Calculations on Sc4HfPd5 [P4/mmm] with r2SCAN meta-GGA yield an unscreened Drude plasma frequency ħω_p of 5.84 eV, a lowest principal unscreened plasma frequency of 5.24 eV, a position of the lowest plasmon resonance of 11.14 eV, a −Re(ε)/Im(ε) at a wavelength of 633 nm of 0.90, an absorptance averaged over the solar spectrum in the opaque limit of 38 % and a luminous transmittance of a 10 nm thick film of 59 %. With DFT (PBEsol), we obtain for Zr₈V [No. 139] (biaxial ε∥ = +3%, (001) plane) a density of states within about 0.2 eV of the Fermi energy of 1.369 states/eV per atom and a ⟨σ∥⟩ (tension positive) of 3.080 GPa. With r²SCAN+rVV10 with HSE06 band edges, we obtain for Hᵢ in Al₂Te₅ [No. 12] (in the growth limit that most favours this defect) a defect formation energy with EF halfway between the VBM and CBM of 1.20 eV. Calculations on Pd₉Pb [No. 123] (double counting: fixed, bands: r2scan, kelvin: 600) with r²SCAN+DMFT at 600 K with a fixed double counting yield a magnetic-ion PDOS normalized to the total DOS at the poorer DMFT gap edge (0 when the gap is absent or determined by a wide band) of 0.00 %. Calculations on ScOsGe₂ [No. 55] with r2SCAN meta-GGA yield a n(Sc 3d) per atom summed over filled states of 1.9, an occupied Sc 3d band centre relative to EF of -2.47 eV, a n(Os 5d) per atom summed over filled states of 7.2, an occupied Os 5d band centre relative to EF of -3.00 eV, a n(Ge 4s) per atom summed over filled states of 1.4 and an occupied Ge 4s band centre relative to EF of -9.30 eV. Calculations on LaYCu₄Si₄ [No. 65] with r2SCAN meta-GGA yield a V/N of 16.3 Å^3/atom. Calculations on SmCoC2 [Amm2] with r2SCAN meta-GGA yield a highest phonon energy ħω_max of 160 meV. With MACE-MPA-0 (machine-learned potential), we obtain for Ca₂ZnWO₆ [No. 87] a V/N of 12.3 Å^3/atom. With r2SCAN meta-GGA, we obtain for VMn₅Al₄ [No. 123] a G of 63.7 GPa, an E of 155 GPa, a Poisson's ratio ν of 0.22, a volumetric mass density of 5.14 g/cm^3, a bulk modulus (K) of 91.0 GPa and an elastic anisotropy (universal index) of 3.3. With HSE06 hybrid DFT, we obtain for Ba2La2ZnW2O12 [R-3] a theoretical band-gap energy of 4.75 eV. In experiments on it, the band gap is 3.75 eV (powder, diffuse reflectance). Calculations on Y₄IrPd₂ [No. 166] with r2SCAN meta-GGA yield a Fermi-level density of states of 0.40 per eV per atom. With r2SCAN meta-GGA, we obtain for Heusler Fe₂MnSi a mean vibrational wavenumber of the Fe sublattice of 245 cm-1, a mean vibrational wavenumber of the Mn sublattice of 258 cm-1 and a mean vibrational wavenumber of the Si sublattice of 325 cm-1. With r²SCAN+rVV10, we obtain for a (010)-oriented surface of Hg₂ZnTe₃ [No. 9] (terminated by Te over HgZnTe, from the bulk band edges) a surface EA of 4.88 eV. Calculations on CaF2-type NiSi₂ with DFT-LDA yield a VRH Poisson's ratio of 0.347, an aggregate compressional wave velocity VP of 6.914 km s⁻¹, an aggregate shear-wave velocity VS of 3.349 km s⁻¹ and a Debye temperature from elastic constants of 478.8 K. Calculations on CaSc4In5 [P4/mmm] with r2SCAN meta-GGA yield a principal component of the electric field gradient at the calcium site of -0.55 ×10²¹ V/m², a Ca quadrupolar asymmetry parameter ηQ of 0.00, a magnitude of CQ(Ca) of 0.539 MHz and a frequency of the uppermost Ca NQR line of 0.115 MHz. With r²SCAN+rVV10, we obtain for a TiGe₂(010)/SiO₂(101) (I4̄2d) junction a smallest cross-interface atomic separation of 1.80 angstrom. Calculations on a MnPd(001)/MgO(100) junction with r²SCAN+rVV10 yield a smallest cross-interface atomic separation of 2.22 angstrom and an interfacial dipole of 2.97 eV. With r²SCAN+rVV10, we obtain for a K₂MgH₄(001)/BaSnO₃(100) junction an ideal work of separation (W_sep) of 2.03 J m⁻², a smallest cross-interface atomic separation of 1.92 angstrom and an interfacial dipole of -2.56 eV. With MEAM (force field), we obtain for MnFe [No. 67] a V/N of 12.0 Å^3/atom. Calculations on Ga2SbTe4 [P4/nnc] with HSE06 hybrid DFT yield a theoretical direct gap Eg^dir of 1.39 eV, a theoretical E_gap with SO coupling of 1.22 eV and a theoretical smallest same-k valence-to-conduction gap with SOC of 1.25 eV. Calculations on Rb₂KCoF₆ [No. 12] with r²SCAN+U yield an energy above the convex hull of 0.0 meV atom⁻¹ and a volumetric mass density of 3.71 g/cm^3. Calculations on Au₂NiSn [No. 123] with HSE06 hybrid DFT yield a density of states within about 0.2 eV of the Fermi energy of 0.398 states/eV per atom. Calculations on V(O) in Nb₉O₂₁(PO₄) [No. 82] (on the 8g position, fractional coordinates 0.18, 0.78, 0.02) with r²SCAN with HSE06 band edges (remark: further charges may be stable; By its imaginary polar vibration the perfect crystal would distort at 0 K, and these numbers are for the undistorted form) yield a (2+/+) level relative to the valence band maximum of 3.68 eV, a (2+/+) level's depth below the conduction band minimum of 0.01 eV, a (+/0) level relative to the valence band maximum of 3.69 eV and a (+/0) level's depth below the conduction band minimum of 0.00 eV. With r²SCAN+U, we obtain for SrMn(SeO₄)₂ [No. 148] a B/G of 2.02, a speed of sound (longitudinal) of 4.63 km s⁻¹, a transverse wave speed cT of 2.53 km s⁻¹, a vm of 2.82 km s⁻¹, a θD of 354 K and a κL,min of 0.96 W m-1 K-1.